MgCu2SnOSe3 in Cm, No. 8 by PBEsol (remark: without LO-TO splitting) → top optical phonon 511 cm⁻¹
Ca-Mg-Pt compound CaMg2Pt in Pnma, No. 62 by r²SCAN → mean Bader charge (Ca) 1.32 e, mean Bader charge (Mg) 1.29 e, mean Bader charge (Pt) -3.89 e
cesium zinc indium chloride CsZnIn2Cl5 in I4/mcm, No. 140 by r²SCAN+rVV10 → electrons per atom (filled shells, Cs 5p) 6.0, band centre from the valence band top (filled shells, Cs 5p) -7.25 eV, electrons per atom (filled shells, Zn 3d) 10, band centre from the valence band top (filled shells, Zn 3d) -6.55 eV, electrons per atom (filled shells, In 5s) 1.9, band centre from the valence band top (filled shells, In 5s) -2.17 eV
Ca2NiCoSi4O12 in C2, No. 5, calculated at 300 K by r²SCAN+U → cubic forces at classical thermal displacements percent of harmonic 14, four phonon percent of heat carrying phonons scattering 7, tunnelling percent of conductivity 8
Mg2Y/AlN(000-1) interface by r²SCAN with HSE06 band edges (remark: this method failed its lab check) → electron barrier 2.02 eV, hole barrier 3.59 eV
ordered Mg0.5Hg0.5S in R-3m, No. 166 by r²SCAN → energy above hull 68 meV/atom, cohesive energy 2.91 eV/atom, density 4.97 g/cm³, formation energy with spin-orbit coupling -0.902 eV/atom
NiTeO in P4/nmm by HSE06 (remark: doubtful: it relaxed to a cell whose proportions differ from the given one's by over 8%) → density of states within about 0.4 eV of the Fermi level 0.128 states/eV per atom
Ti-Tc-Ru compound Ti2TcRu in Fm-3m, No. 225 by r²SCAN → unscreened plasma energy of free electrons 6.37 eV, lowest plasmon 10.92 eV, sunlight absorbed by an opaque piece 41 %, daylight through a 10 nm film 9 %, mean interband ε2 from 800 to 2500 nm 13
kesterite Cu2ZnGeS4 in I-4, No. 82 by r²SCANh → calculated least direct gap 1.82 eV [measured: band gap = 2.25 eV (single crystal, spectroscopic ellipsometry at room temperature)]
francium copper chloride Fr2CuCl5 in I4mm, No. 107 by r²SCAN+rVV10 → electron density of states mass 9.8 m_e, effective density of conduction states at 300 K 7.7e+20 per cm³, distance to the next conduction band 4.42 eV, hole mass 2.4 m_e, hole density of states mass 2.5 m_e, effective density of valence states at 300 K 9.7e+19 per cm³
SiC in P4_2/mnm, No. 136 by HSE06 → volume 10.7 Å³ per atom [measured: SiC (27-layer polytype, R3m): volume = 10.34 Å³/atom (diffraction)]
Li-Nb-Os-Sn compound LiNbOsSn in F-43m, No. 216 by SevenNet-l3i5+D3(BJ) (machine-learned potential) → lowest optical phonon at the zone centre (negative if imaginary) 118.3 cm⁻¹